DFT results

Formula; Space group; Case; experiment; Functional; Remark; Mean atomic volume [Å3/atom]
rhombohedral Co8 Fe1 Zr3; R3m, #160; -; -; DFT-r2SCAN; -; 13.4
tetragonal Ag2 Sr1 Zr1; P4/mmm, #123; -; -; r2SCAN+SOC; -; 24.2
orthorhombic Ca1 S4 Sn2; Cmmm, #65; -; -; r2SCAN+rVV10; -; 23.1
rhombohedral Au3 Bi1 H3 La3 P1 Sb1; R3, #146; -; -; DFT-HSE06; -; 20.2
orthorhombic H7 O8 P3 U1; P212121, #19; -; -; DFT-r2SCAN; -; 11.9
orthorhombic Br2 F1 Ti1; Immm, #71; -; -; r2SCAN+U+rVV10; -; 23.2
CdZn3Se2Te2; P3m1; -; -; DFT-r2SCAN; -; 27.1
orthorhombic As3 Ba10 P3; Amm2, #38; -; -; PET-MAD-S 1.6 (machine-learned potential); -; 36.6
TiMnTe4; P-3m1; at 1 GPa; -; rVV10; -; 26.5
tetragonal Ba5 O1 S4; I4, #79; -; -; r2SCAN+rVV10; -; 30.5
tetragonal Sn2 Ta1; I4/mcm, #140; -; Sn2 Ta1 (Fddd): volume 22.04 Å³/atom (diffraction); PET-OMat-S (machine-learned potential); -; 22.9
hexagonal InFeO3; P63/mmc, #194; 12 GPa; InFeO3 (P63/mmc) at ambient pressure: volume 11.67 Å³/atom (296 K, diffraction); DFT-r2SCAN; not the ground state; 11.2